Measured properties

CaMnGe (P4/nmm, by neutron diffraction, where another study found 3.8 μB, for Mn) by measurement -> ordered moment 3.3 μB